Simulation summary

Ca2IrPdN (P4/mmm) by DFT-r2SCAN -> plasma frequency ωp 4.61 eV, rms Fermi velocity ⟨v_F²⟩^(1/2) 6.81 ×10⁵ m/s, ρλ 16.5 ×10⁻¹⁶ Ω m², smallest intraband plasma frequency 2.68 eV, Drude plasma energy (maximum over directions) 7.03 eV, figure of merit ρλ along the optimal transport axis 7.65 ×10⁻¹⁶ Ω m²
Cs3LaF7 (Cm) by DFT-r2SCAN -> n(F 2p) per atom summed over filled states 5.6, occupied F 2p band centre relative to the VBM -0.94 eV
CMgMnY₂ (P4/mmm, No. 123) by DFT-r2SCAN -> volume-normalized absorption cross section of a small nanosphere in water (400–700 nm) 19 μm²/μm³, volume-normalized absorption cross section of a small nanosphere in water (700–1350 nm) 8.9 μm²/μm³
C₁₀H₁₃N₃O₇ (P2₁, No. 4) by r²SCAN+rVV10 shifted to the HSE06 gap -> optical absorption edge at 1 μm⁻¹ (direct transitions only) 3.89 eV, calculated onset energy in excess of the band gap Eg 0.01 eV, optical absorption edge at 10 μm⁻¹ (direct transitions only) 4.40 eV, absorption coefficient at 589 nm from direct transitions 0.00 per μm, ideal solar cell efficiency η (thickness L = 0.5 μm, direct absorption) 0.1 %
AlHfTiZn (P4mm, No. 99) by DFT-r2SCAN -> magnitude of the Ti spin magnetic moment with spin-orbit coupling 0.77 μ_B, total ms (with SOC) 1.06 μB per formula unit
Cu2AsS3 (Cmc21) by DFT-r2SCAN (remark: metallic, and in good metals electrons carry most of the heat) -> K/G 3.56, speed of sound (longitudinal) 4.49 km/s, shear wave velocity 2.03 km/s, average sound speed v_avg 2.29 km/s, Debye temp. 252 K, κ_min 0.65 W/(m·K)
IrMnMoSi (F4̄3m, No. 216) by r²SCAN + spin-orbit coupling -> spin magnetization 0.45 T
Ge(110) covered by ThP(100), coincidence cell 2 by r²SCAN+rVV10 (remark: this method failed a lab check: work of separation) -> ideal work of separation 1.52 J/m²
Sc6Cu2Au (Immm) by DFT-r2SCAN -> total ms (with SOC) 0.55 μB per formula unit
Hf₂K₂MgSe₆ (C2/m, No. 12) by r²SCAN+rVV10 -> energy separation between the two highest valence bands 0.00 eV
Al₂As₃Ga (I4̄m2, No. 119), +2.4% (110) biaxial strain, out-of-plane dimension fixed by DFT-PBEsol -> calculated energy band gap 0.87 eV
CsGeLi₁₀MgS₁₆Sb₃ (P1̄, No. 2) by r²SCAN+rVV10 -> B0 28 GPa
SrCaS2O8 (R-3) by PBEsol+D3(BJ) -> calculated energy band gap 6.27 eV
B₃NbW₂ (Cmcm, No. 63) by r²SCAN+D4 -> magnetic moment 0.00 μ_B/atom
hafnium monosulfide (HfS) (P6₃/mmc, No. 194) by DFT-r2SCAN -> mean atomic volume 17.0 A^3/atom
B2 CoFe (Pm3̄m, No. 221) by DFT-PBEsol -> mean atomic volume 11.0 A^3/atom [lab value: volume = 11.66 Å³/atom (diffraction)]
Sn5Te4Se (I4/mmm) by r²SCAN+rVV10 -> B0 48 GPa
YMg14Fe (Amm2) by DFT-r2SCAN -> EFG Vzz (Y) 4.08 ×10²¹ V/m², quadrupole asymmetry parameter for yttrium 0.94
Fe2NiCu (Pmmm) by DFT-r2SCAN -> reflectivity for light of wavelength 450 nm 55 %, reflectivity for light of wavelength 550 nm 60 %, reflectivity for light of wavelength 633 nm 61 %, reflectivity for light of wavelength 650 nm 60 %
BeZnTe2 (R3m), +1.2% biaxial strain in the (0001) plane by DFT-r2SCAN -> a-axis lattice constant 4.216 angstrom, lattice constant c 20.34 angstrom, theoretical density 5.244 g/cm³, mean nearest-neighbour (NN) spacing 2.512 angstrom, minimum distance from Te to its nearest neighbors 2.444 angstrom, maximum first-shell Te–neighbour separation r_max 2.637 angstrom
Fe2VAl (Fm-3m) by DFT-r2SCAN -> B0 239 GPa
SbTeU₂ (R3̄m, No. 166) by r²SCAN+rVV10 -> magnetic moment 1.46 μ_B/atom
lutetium sesquisulfide (Lu₂S₃) (R3̄c, No. 167) by DFT-r2SCAN -> Lu–S nearest-neighbor distance 2.65 angstrom
Zr2ZnGa3 (Fmmm) by DFT-r2SCAN -> mean atoms-in-molecules (AIM) basin volume for Zr 15.6 Å3, mean atoms-in-molecules (AIM) basin volume for Zn 16.3 Å3, mean atoms-in-molecules (AIM) basin volume for Ga 18.6 Å3
Al₂CdS₂Se₂ (C2, No. 5) by DFT-r2SCAN -> mean atomic volume 24.4 A^3/atom
Ni3PtGe4 (P21/m), (012) surface by DFT-r2SCAN -> non-dissociative H₂O adsorption energy with the r2SCAN functional -0.35 eV
CrNi₈V (P4/m, No. 83) by DFT-HSE06 -> polycrystalline longitudinal sound velocity 6.245 km/s, polycrystalline shear wave velocity 3.109 km/s, Debye temperature ΘD from the average sound velocity 473.0 K
AgF₃Rb (Pm3̄m, No. 221), double counting: following, kelvin: 600 by PBEsol+DMFT at 600 K -> minimum of the magnetic-ion character at the VBM and at the CBM (DMFT, 0 if gapless or if the gap is set by a wide band) 75 %
Sc2Zn3Ga (Pmm2) by DFT-r2SCAN -> mean atomic volume 17.2 A^3/atom
CoMn₂O₄Si (Cm, No. 8) by r²SCAN+U -> n(Co 3d) per atom summed over filled states 7.9, occupied Co 3d band centre relative to the VBM -1.29 eV, n(Mn 3d) per atom summed over filled states 5.3, occupied Mn 3d band centre relative to the VBM -3.77 eV, n(Si 3p) per atom summed over filled states 0.9, occupied Si 3p band centre relative to the VBM -7.26 eV
NiO₂₄P₆V₅ (P1, No. 1) by DFT-HSE06 -> largest unsigned sphere-projected magnetic moment among vanadium sites 2.15 μ_B, largest unsigned sphere-projected magnetic moment among nickel sites 1.74 μ_B
AgIn5S8 (F-43m) by an optimally tuned hybrid (PBE-based) -> tuned short-range Fock exchange fraction α 24.3 %, Wannier function spread (tuning orbital) 2.52 Å²